SrPd2Si2 (I4/mmm) by PET-OMAD-S (machine-learned potential) => incompressibility 95 GPa
CsLuO2 (P63/mmc) by DFT-HSE06 (remark: without LO-TO splitting) => highest phonon wavenumber at q = 0 (without LO–TO splitting) 486 1/cm
CdP2SnS6 (R-3), sheet, 3 layers by DFT (LDA) (remark: doubtful: it includes the strain energy of another functional's geometry) => cleavage energy 0.25 J/m²
β-BiI (C2/m) by r2SCAN+rVV10 => computed electronic band gap 0.98 eV; vs lab value: band gap = 0.14 eV (ARPES on cleaved)
AgNbI6 (C2221) by r2SCAN+rVV10 => mass per unit volume 5.37 g/cm3, ΔE vs. competing phases 45 meV/atom, cohesive energy 2.75 eV per atom
4H-SiC:Al ([Al] = 10^17.2 cm⁻³, growth temperature 1200 °C, anion share 1) by VASP (PBEsol with hybrid band edges) => log₁₀(p/cm⁻³) 15.38, acceptor level above the valence band maximum 0.354 eV, dopant supersaturation -0.724 eV
Pt2Al3 (P-3m1), uniaxially strained by +0.5% along [0001] by MEAM (force field) => elastic strain energy 0.310 meV/atom, uniaxial stress (tension positive) 1.200 GPa
alpha-Ta5Si3 (I4/mcm), (112) surface by DFT-r2SCAN => γ_surf 2.55 J/m²